{"formula": "MnPS3(001) (C2/m) covered by HoHg(111) (Pm-3m)", "xc": "r²SCAN+rVV10 with HSE06 band edges", "remark": "this method failed a lab check: a barrier's change between two metals on one substrate; 4f levels left out", "n-type SBH [eV]": 0.960, "p-type SBH [eV]": 2.03}
{"formula": "KZn2(BO3)Br2", "sg": "R32", "xc": "r2SCAN", "powder SHG coefficient [pm/V]": 0.44, "d_max for E(2ω) ∥ E(ω) [pm/V]": 0.64, "Miller coefficient [pm/V]": 0.117}
{"formula": "(001)-oriented Ba2Y2O5 surface", "sg": "C2/m", "case": "terminated by a half-occupied layer of O over Ba", "xc": "r2SCAN", "Δz of surface O (positive away from the slab center) [Å]": -0.24}
{"formula": "LaMgFeSnO6", "sg": "Pc", "case": "tin-119 Mössbauer spectra", "xc": "r2SCAN", "isomer shift at Sn nuclei (CaSnO3 or SnO2 standard) [mm/s]": 0.20, "ΔE_Q(Sn) [mm/s]": -0.23, "main component V_zz of the EFG tensor at Sn [×10²¹ V/m²]": 2.75, "η of the EFG at Sn": 0.42}
{"formula": "Ni3Co", "sg": "P6_3/mmc", "case": "(0001) biaxial strain, ε = -2.4%", "xc": "HISS", "remark": "doubtful: the run may have ended in a false, metastable or unconverged electronic or spin state", "N(E) within ~0.2 eV of E_F [states/eV per atom]": 0.392, "spin polarization P close to the Fermi level [%]": -57.24, "maximum local spin moment [Bohr magnetons]": 2.307, "observed": "unstrained Ni3Co (Fm-3m): ordered moment = 1.9 μB (for Co, neutron diffraction)"}
{"formula": "Ag5ScF8", "sg": "C2", "case": "CB electrons", "xc": "r²SCAN with spin–orbit coupling", "peak relaxation-time-normalized power factor at room temperature [×10¹⁰ W/(m K² s)]": 3.1, "peak relaxation-time-normalized power factor at 600 K [×10¹⁰ W/(m K² s)]": 8.6, "peak relaxation-time-normalized power factor at 900 K [×10¹⁰ W/(m K² s)]": 15}
{"formula": "P63/mmc Ti2AlN(0001) on I4/mmm Bi2O2Se(103)", "xc": "r²SCAN+rVV10", "shortest nearest-neighbour distance across the interface [Å]": 1.95}
{"formula": "RbAmTe4", "sg": "P4/nbm", "xc": "r²SCAN+rVV10", "J_s [T]": 0.34, "spin polarization at the Fermi level [%]": 64}
{"formula": "La2IrZn2", "sg": "C2/m", "xc": "r2SCAN", "N(E_F) [per eV per atom]": 0.70}
{"formula": "Li4GaRuO6", "sg": "C2", "xc": "r2SCAN", "net magnetic moment μ [Bohr magnetons per atom]": 0.00}
{"formula": "C15H14O3", "sg": "Pc", "xc": "r²SCAN+rVV10", "elastic tensor component C11 [GPa]": 53.3, "elastic tensor component C12 [GPa]": 5.1, "elastic tensor component C13 [GPa]": 12.8, "elastic tensor component C22 [GPa]": 17.2, "elastic tensor component C23 [GPa]": 8.9, "elastic tensor component C33 [GPa]": 24.7}
{"formula": "Ag5(PO4)Te", "sg": "P4/nmm", "case": "CB electrons", "xc": "HSE06 with spin–orbit coupling", "absolute Seebeck coefficient S(T = 300 K) at doping level N = 1e+18 cm⁻³ [μV K⁻¹]": -343, "absolute Seebeck coefficient S(T = 300 K) at doping level N = 1e+19 cm⁻³ [μV K⁻¹]": -161, "absolute Seebeck coefficient S(T = 300 K) at doping level N = 1e+20 cm⁻³ [μV K⁻¹]": -49}
{"formula": "Er3InN", "sg": "Pm-3m", "xc": "r2SCAN", "net magnetic moment μ [Bohr magnetons per atom]": 1.67}
{"formula": "C36 NbZn2", "sg": "P6_3/mmc", "xc": "r2SCAN", "reflectivity (450 nm) [%]": 48, "reflectivity (550 nm) [%]": 54, "reflectivity (633 nm) [%]": 55, "reflectivity (650 nm) [%]": 56}
{"formula": "RbLiZnBr4", "sg": "P2_1/m", "xc": "r²SCAN+rVV10", "mean atomic volume [Å^3/atom]": 29.7}
{"formula": "SeTe", "sg": "C2/m", "case": "(001) biaxial strain, ε = +2%", "xc": "LDA", "remark": "doubtful: it relaxed to a cell whose proportions differ from the given one's by over 8%", "mean atomic volume [Å^3/atom]": 28.9}
{"formula": "Ba2Al2O5", "sg": "P4/mmm", "xc": "DD-PBE0", "computed VBM–CBM gap [eV]": 3.33}
{"formula": "baddeleyite-type TaNO", "xc": "HSE06", "mean atomic volume [Å^3/atom]": 10.6, "observed": "volume = 10.66 Å³/atom (diffraction)"}
{"formula": "W4Cr2Al3C3", "sg": "C2/c", "xc": "r2SCAN", "5d-projected electron count per W site in the occupied bands": 4.9, "occupied W 5d band center relative to the Fermi level [eV]": -3.95, "3d-projected electron count per Cr site in the occupied bands": 5.1, "occupied Cr 3d band center relative to the Fermi level [eV]": -2.48, "3p-projected electron count per Al site in the occupied bands": 2.2, "occupied Al 3p band center relative to the Fermi level [eV]": -4.06}
{"formula": "AgMn7O12", "sg": "Im-3", "xc": "r²SCAN+U", "Im ε_inter at ħω = 3 eV": 3.8, "Im ε_inter at ħω = 5 eV": 6.6}
{"formula": "Rb2OsBr5Cl", "sg": "I4mm", "xc": "r²SCAN+rVV10", "enthalpy of formation [eV/atom]": -1.16}
{"formula": "HgTeCl", "sg": "C2/m", "xc": "r²SCAN+rVV10", "electron band mass [mₑ]": 0.21}
{"formula": "TaPdSi", "sg": "Pnma", "xc": "PBEsol+DMFT", "computed VBM–CBM gap [eV]": 0.00}
{"formula": "Cs2KRhCl6", "sg": "Fm-3m", "xc": "PET-OMat-S (machine-learned potential)", "longitudinal wave velocity of the polycrystalline aggregate [km/s]": 3.037, "aggregate shear-wave velocity V_S [km/s]": 1.627, "Debye temperature derived from elastic moduli [K]": 171.3}
{"formula": "CaBaTi2O6", "sg": "Amm2", "xc": "WC", "enthalpy of formation [eV/atom]": -3.33}
{"formula": "Sc4Rh2PtSn", "sg": "R-3m", "xc": "r2SCAN", "Fermi-level density of states g(E_F) in the presence of SOC [per eV per atom]": 0.40}
{"formula": "K2AgIrCl6", "sg": "P-3m1", "xc": "HSE06", "cell length a [Å]": 6.977, "length of lattice vector c [Å]": 6.878, "mass per unit volume [g/cm3]": 3.384, "nearest-neighbor distance averaged over all atoms [Å]": 2.577, "smallest first-neighbour distance of chlorine [Å]": 2.354, "longest Cl–X distance (X = first-shell neighbor) [Å]": 2.354}
{"formula": "NbPd4Au", "sg": "C2/m", "xc": "r2SCAN", "compression modulus [GPa]": 198}
{"formula": "(230)-oriented HgGa2SiP4 surface", "sg": "Pmn2_1", "xc": "r2SCAN", "surface energy per unit area [J m⁻²]": 0.65}
{"formula": "Ti3PS3", "sg": "I4_132", "xc": "r2SCAN", "mean atomic volume [Å^3/atom]": 17.1}
{"formula": "AgCrO4", "sg": "C2/m", "xc": "r²SCAN+rVV10", "average QTAIM charge of Ag [e]": 1.16, "average QTAIM charge of Cr [e]": 2.16, "average QTAIM charge of O [e]": -0.83}
{"formula": "Ti2FePdBi2", "sg": "I-42d", "xc": "r²SCAN with spin–orbit coupling", "orbital magnetic moment of titanium with spins along c [Bohr magnetons]": -0.005, "orbital magnetic moment of iron with spins along c [Bohr magnetons]": 0.063, "orbital magnetic moment of palladium with spins along c [Bohr magnetons]": 0.007, "orbital magnetic moment of titanium with spins along the a axis [Bohr magnetons]": -0.006, "orbital magnetic moment of iron with spins along the a axis [Bohr magnetons]": 0.062, "orbital magnetic moment of palladium with spins along the a axis [Bohr magnetons]": 0.006}